DFT results

Crystal	Symmetry	System	Theory	Remark	Result	observed
Mg2SeBr2	C2/m, no. 12	-	PBEsol+D3(BJ)	-	theoretical E_g 2.96 eV	-
BiGaO3	P2_1/c, no. 14	-	r²SCAN	-	E_above_hull 65 meV/atom; E_coh 4.37 eV/atom; ρ 7.60 g cm⁻³; SOC-corrected formation energy -1.545 eV/atom	-
Y3Se2	P-3m1, no. 164	-	r2SCAN+rVV10	-	shortest Y–Se bond length 2.84 Å	-
tetragonal BaTiO3(100) grown on Cu2ZnSiTe4(110)	-	-	r2SCAN+rVV10 with HSE06 band edges	-	valence-band offset (BaTiO3 minus Cu2ZnSiTe4) -2.73 eV; conduction-band offset (BaTiO3 minus Cu2ZnSiTe4) -0.320 eV	-
C9H8O4S	P-1, no. 2	-	r2SCAN+rVV10	-	electron DOS effective mass 5.8 m0; N_c at 300 K 3.5e+20 cm^-3; energy separation to the next conduction band 0.07 eV; hole effective mass m_h* 2.7 m0; m*_DOS,h 4.0 m0; hole effective density of states (Nv) at 300 K 2e+20 cm^-3	-
CsMnHP3O10	C2, no. 5	-	r2SCAN+SOC	-	manganese orbital moment m_orb for the [0.21 0 1] spin direction -0.029 μ_B	-
Sr2Te3	P-1	-	PET-MAD-S 1.6 (machine-learned potential)	-	softest optical mode frequency at q = 0 (negative if unstable) 55.41 cm^-1	-
ordered MgS0.5Se0.5	P-4m2, no. 115	lattice fixed to that of Pt2SSe	HSE	-	theoretical E_g 0.65 eV	-
melt-quenched amorphous aluminum tantalum oxide (Al0.5Ta0.5O2)	-	-	r2SCAN+rVV10	a learned potential made the glass	mass density 5.918 g cm⁻³; Young's modulus of elasticity 109.210 GPa; average cation CN 5.093; average bond length d_avg 1.894 Å; formation energy relative to the pure elements -3.092 eV/atom	-
VHf3S4Te4	P3m1, no. 156	-	rVV10	-	V/N 26.2 A^3/atom	-
VMo2	P-3m1, no. 164	-	GGA-PBEsol	-	theoretical E_g 0.00 eV	-
HgAsP(11-20)	R3m, no. 160	film 5.2 angstroms in thickness	r²SCAN	-	theoretical E_g 1.60 eV	-
BaMgGe	P2_13, no. 198	-	r²SCAN	-	principal EFG component V_zz at the Ba site 5.48 ×10²¹ V/m²; asymmetry parameter of the electric field gradient at Ba 0.00; magnitude of the Ba quadrupole coupling constant 31.3 MHz; highest nuclear quadrupole resonance frequency of barium 15.6 MHz; principal EFG component V_zz at the Mg site 3.31 ×10²¹ V/m²; asymmetry parameter of the electric field gradient at Mg 0.00	-
P63/mmc Ti(10-11) on P4mm PbTiO3(100)	-	-	r2SCAN+rVV10	this method failed a lab check: work of separation	interfacial work of separation 3.46 J/m2	-
Y3FeCo8	R-3m, no. 166	-	r²SCAN	-	V/N 14.8 A^3/atom	-
La2CuAu3Si4	P-4m2, no. 115	-	r²SCAN	-	ε_2 at 3 eV excluding the intraband (Drude) term 14; ε_2 at 5 eV excluding the intraband (Drude) term 7.1	-
CeCr2Al20	Fd-3m, no. 227	-	r²SCAN	metallic, and in good metals electrons carry most of the heat	bulk modulus divided by modulus of rigidity 1.40; longitudinal wave velocity 7.21 km s⁻¹; shear-wave speed c_s 4.36 km s⁻¹; Debye sound velocity v_D 4.82 km s⁻¹; characteristic Debye temperature Θ 568 K; κ_min 1.4 W m⁻¹ K⁻¹	-
RaOs2F12	P-1, no. 2	-	r2SCAN+rVV10	-	ΔE_f -2.51 eV/atom	-
Y2PdSn4	Amm2, no. 38	-	r²SCAN	-	principal EFG component V_zz at the Pd site -0.79 ×10²¹ V/m²; asymmetry parameter of the electric field gradient at Pd 0.96; magnitude of the Pd quadrupole coupling constant 12.6 MHz; highest nuclear quadrupole resonance frequency of palladium 3.37 MHz	-
R-3m PtCoO2(0001) on Pbca HfO2(011)	-	-	r2SCAN+rVV10	-	shortest nearest-neighbor distance across the interface 1.97 Å; interface dipole barrier 1.07 eV	-
V3NiIr2	Cmmm, no. 65	-	r²SCAN	-	DOS at E_F with SOC 0.85 per eV per atom; cohesive energy per atom with spin-orbit coupling (SOC) 5.67 eV/atom	-
VPt3SSe7	Pm, no. 6	-	HSE06+D3(BJ)	-	maximum local spin moment 1.791 μ_B	-
ZrSn2O6	P-31m, no. 162	-	r²SCAN	-	in-plane electron effective mass m*_ab 0.41 m0; effective electron mass in the c direction 0.43 m0	-
Ag2GeS3	Cmc2_1, no. 36	-1.2% axial strain in the [010] direction	GGA-PBEsol	-	V/N 21.6 A^3/atom	unstrained Ag2GeS3 (Cmc21): volume 22.06 Å³/atom (diffraction)